Laboratory data

Q: What unit-cell volume has been measured for Ag3AuSe2 (fischesserite, I4132, Z = 8)?
A: 990.1 Å³.

Q: What unit-cell volume has been measured for TiS (NiAs type, P63/mmc, 4 atoms per cell)?
A: 60.13 Å³.

Task: give the experimental result for MnO2 (tetragonal, P42/mnm, Z = 2).
Answer: unit-cell volume 56.97 Å³

Q: What unit-cell volume has been measured for C8H6F3N5O2 (P-1, 48 atoms per cell, 298 K, diffraction)?
A: 538.4 Å³.

Q: What unit-cell volume has been measured for GaAs (F-43m, 8 atoms per cell, 298 K, rounded to two digits)?
A: 175.6 Å³.

Task: give the experimental result for HfGeTe (P4/nmm, 6 atoms per cell).
Answer: unit-cell volume 127.3 Å³

Q: What unit-cell volume has been measured for Ba2Cu2Te2P2O13 (C2/c, 84 atoms per cell, 293 K, diffraction)?
A: 1158 Å³.

Task: give the experimental result for C5H8NO4 (P-1, Z = 2, 293 K, diffraction).
Answer: unit-cell volume 315.6 Å³

Task: give the experimental result for SnO2 (P42/mnm, 6 atoms per cell, powder, room-temperature XRD).
Answer: unit-cell volume 70.85 Å³

Q: What unit-cell volume has been measured for Ni (Fm-3m, 4 atoms per cell, X-ray diffraction)?
A: 43.47 Å³.

Task: give the experimental result for SrFe12O19 (P63/mmc, Z = 2, 293 K, diffraction).
Answer: unit-cell volume 691.8 Å³

Task: give the experimental result for Tm2Zn17 (R-3m, hexagonal axes, 57 atoms per cell, diffraction).
Answer: unit-cell volume 906.8 Å³

Q: What unit-cell volume has been measured for Ta2C (hexagonal, P-3m1, Z = 1)?
A: 41.03 Å³.

Q: What unit-cell volume has been measured for Ce9Sb16Cl3 (P63/m, Z = 2, 293 K, diffraction)?
A: 1611 Å³.

Q: What unit-cell volume has been measured for SbH14C4Cl5O2 (Pnma, 104 atoms per cell, 223 K, diffraction)?
A: 1515 Å³.

Task: give the experimental result for ZrB12 (D2_f (UB12 type), Fm-3m, Z = 4).
Answer: unit-cell volume 403.3 Å³

Task: give the experimental result for Pr (α, 4H, P63/mmc, 4 atoms per cell, 298 K).
Answer: unit-cell volume 138.3 Å³

Q: What unit-cell volume has been measured for Ni3S4 (Fd-3m, Z = 8, powder, X-ray diffractometer)?
A: 854.4 Å³.

Q: What unit-cell volume has been measured for CrCoGe (P63/mmc, 6 atoms per cell, 300 K, diffraction)?
A: 74.61 Å³.

Task: give the experimental result for Ba3CaRu2O9 (P63/mmc, Z = 2, diffraction).
Answer: unit-cell volume 439.2 Å³

Q: What unit-cell volume has been measured for CdAu (Pm-3m, 2 atoms per cell, diffraction)?
A: 36.59 Å³.

Q: What unit-cell volume has been measured for Li4SrN2 (tetragonal Li4SrN2 type, I41/amd, 28 atoms per cell, X-ray diffraction)?
A: 395 Å³.

Q: What unit-cell volume has been measured for C6H6N6S (P21/c, Z = 4, 299 K, diffraction)?
A: 837.4 Å³.

Q: What unit-cell volume has been measured for YAlGe (Cmcm, Z = 4, cell quoted from a 1990 structure determination)?
A: 243.8 Å³.

Q: What unit-cell volume has been measured for CuMn2O4 (fcc, Fd-3m, 56 atoms per cell)?
A: 578 Å³.

Q: What unit-cell volume has been measured for C6NF5 (C2/c, 96 atoms per cell, 298 K, diffraction)?
A: 1170 Å³.

Task: give the experimental result for CeFe4As12 (Im-3, 34 atoms per cell, X-ray diffraction).
Answer: unit-cell volume 570.9 Å³

Q: What unit-cell volume has been measured for Fe5SiB2 (tetragonal Cr5B3 type, I4/mcm, 32 atoms per cell, 20 K, powder XRD)?
A: 317.5 Å³.

Q: What unit-cell volume has been measured for NaC5O2N7H10 (P-1, Z = 2, 178 K, diffraction)?
A: 478.9 Å³.

Q: What unit-cell volume has been measured for EuZn2Sb2 (trigonal CaAl2Si2 type, P-3m1, Z = 1, 173 K, single crystal x-ray diffraction)?
A: 132.3 Å³.

Task: give the experimental result for MnFe2O4 (spinel, Fd-3m, 56 atoms per cell, bulk).
Answer: unit-cell volume 614.1 Å³

Q: What unit-cell volume has been measured for EuMnSbF (P4/nmm, Z = 2, powder)?
A: 175.4 Å³.